Ta5Cu4Ge4 [No. 87] by r²SCAN => elastic tensor component C16 2.3 GPa
Fm-3m Au(111) on P21/c La2SiO5(10-1), fit 3 by r²SCAN+rVV10 (remark: this method failed a lab check: work of separation) => work of separation 0.738 J/m2
Zr3Co2PdAl3 [No. 189] by r²SCAN => cell volume per atom 16.5 A^3/atom
(H3O)2GeF6·2H2O [No. 14] by HSE06 => calculated band gap 7.90 eV
MoPt [No. 123] by HSE06 => wavenumber of the lowest-lying optical phonon at the Brillouin zone centre (negative if imaginary) 132.1 cm^-1
NbOICl2 [No. 5] by r²SCAN+rVV10 shifted to the HSE06 gap => refractive index n (λ → ∞) 2.37, ε_inf 5.63, index of refraction n for 589 nm light 2.82, long-wavelength birefringence 0.391, birefringence Δn at 589 nm 0.903, direct-transition absorption onset at α = 1 × 10⁴ cm⁻¹ 2.10 eV
Gd2HfO5 [No. 62] by r²SCAN => shortest Hf–O bond length 1.94 angstrom, shortest Gd–O bond length 2.33 angstrom
LiCuPuS3 [No. 11] by HSE06 => calculated direct band gap 0.35 eV
tetragonal BaO2 [I4/mmm], C on O's site, in equilibrium with the phases into which the crystal would decompose by r²SCAN with HSE06 band edges => formation energy (E_F = E_g/2) 5.26 eV
PbSnTe2 [No. 166], neutral Sn-site vacancy, Sn-rich regime by r²SCAN+rVV10 => defect formation enthalpy ΔH_f 0.70 eV
Ra4AcIr3O12 [No. 12] by r²SCAN => number of 6d electrons per actinium atom in filled states 1.4, VBM-referenced center of mass of the occupied Ac 6d partial DOS -3.85 eV, number of 5f electrons per actinium atom in filled states 0.6, VBM-referenced center of mass of the occupied Ac 5f partial DOS -3.14 eV, number of 5d electrons per iridium atom in filled states 6.6, VBM-referenced center of mass of the occupied Ir 5d partial DOS -4.09 eV
Ag2Ni3F8 [No. 12] by r²SCAN+U => rate of change of the band gap with pressure -17.4 meV/GPa, calculated hydrostatic deformation potential of the gap (dE_g/dlnV) 1.16 eV, calculated a_V (lowest direct gap) 0.77 eV, volume scaling exponent of the magnetic moment -0.01, modulus of hydrostatic compression 66.6 GPa
NbTe3O9 [No. 9] by r²SCAN => cell volume per atom 15.0 A^3/atom
LiIn2SbTe2 [No. 119], +1.5% (110) biaxial strain, out-of-plane dimension fixed by PET-OMAD-S (machine-learned potential) => wavenumber of the lowest-lying optical phonon at the Brillouin zone centre (negative if imaginary) 41.02 cm^-1
Sr2Rh3Sb [No. 194] by r²SCAN => spectral width of the hyperbolic regime 0.00 eV, absorptive part ε_2 of the interband dielectric function averaged from 800 to 2500 nm 37
LaMgSb2 [No. 129] by r²SCAN+rVV10 => net spin moment μ_S from a spin-orbit calculation 0.37 μB per formula unit
NiPdSi2 [No. 11], temp. 600 K by r²SCAN (remark: metallic, and in good metals electrons carry most of the heat; by r2SCAN, their part is 47 W/(m K) at 300 K; the lattice part leaves out scattering by electrons, so may be too high) => κ_L,a 3.0 W/mK, κ_ph ∥ b 2.7 W/mK, lattice thermal conductivity κ_l in the c direction 3.1 W/mK
PbGd2Se4 [No. 10] by HSE06 => calculated direct band gap 2.27 eV, calculated band-gap energy (incl. SOC) 2.00 eV
Y2Zn17 [No. 166], (0001) biaxial strain, ε = -1.2% by GGA-PBEsol => cell volume per atom 14.8 A^3/atom; vs measured: unstrained Y2Zn17 (R-3m): volume 16.07 Å³/atom (diffraction)
GdAl2 [Fd-3m], (100) surface, ending in half a plane of Gd over 2 Al by r²SCAN => WF 3.24 eV
antifluorite rubidium sulfide (111) [No. 225], terminated by Rb over S, from the bulk band edges by r²SCAN+rVV10 => surface ionisation energy 3.05 eV
V2Cr6Mn [C2/m] by r²SCAN => elastic tensor component C44 85.9 GPa, elastic tensor component C55 95.2 GPa, elastic tensor component C66 83.9 GPa, elastic tensor component C15 29.4 GPa, elastic tensor component C25 -9.0 GPa, elastic tensor component C35 -20.5 GPa
Mg3Zn4S5Se2 [No. 160] by GGA-PBEsol => calculated band gap 1.75 eV
RbBi3O4Br2 [No. 38] by HSE06 => calculated direct band gap 3.63 eV, calculated band-gap energy (incl. SOC) 2.86 eV, calculated minimum vertical band gap in the presence of SOC 3.26 eV
La3Pd2Ge7 [No. 10] by r²SCAN => reflectivity at 450 nm 53 %, reflectivity at 550 nm 57 %, reflectivity at 633 nm 59 %, reflectivity at 650 nm 60 %
Al2SiSe [No. 122] by r²SCAN => B_0 65 GPa
Cu9SbAs2S12 [I-42m], at 300 K by r²SCAN => ω at 50% κ_ph accumulation (100 nm grains) 48 cm^-1, ω at 90% κ_ph accumulation (100 nm grains) 93 cm^-1
ScRh3 (100) (Pm-3m)/Cu (100) (Fm-3m), coincidence cell 2 by r²SCAN+rVV10 => work of separation 3.59 J/m2, d_min (film–substrate) 2.39 angstrom, Φ(ScRh3) − Φ(Cu) 0.395 eV
LaGa2Al [Cmcm] by r²SCAN => ρλ along the worst axis 35.3 ×10⁻¹⁶ Ω m²
HfZrC [No. 31] by GGA-PBEsol => wavenumber of the lowest-lying optical phonon at the Brillouin zone centre (negative if imaginary) 47.86 cm^-1, λ 0.337, electronic MFP λ_e (T = 300 K) 5.920 nm
CuInZrSe3 [No. 63], conduction electrons by r²SCAN + SOC (remark: The undoped crystal's own electrons and holes change the coefficient by 10 μV/K or more up to 10¹⁹ per cm³ at 600 K and up to 10²⁰ at 900 K, and the second set's often at heavier doping and lower temperature too. Those values hang on the gap, and on giving electrons and holes the same relaxation time. r2SCAN usually makes a gap too narrow. HSE06 gives these bands a gap of 0.78 eV) => Seebeck coefficient (1e+18 cm⁻³ doping, 900 K) -30 μV K⁻¹, Seebeck coefficient (1e+19 cm⁻³ doping, 900 K) -152 μV K⁻¹, Seebeck coefficient (1e+20 cm⁻³ doping, 900 K) -288 μV K⁻¹, Seebeck coefficient (1e+21 cm⁻³ doping, 900 K) -114 μV K⁻¹
In3AlP2As2 [No. 156], uniaxial strain ∥ [1-100]: -1.5% by HSE06 => calculated band gap 1.07 eV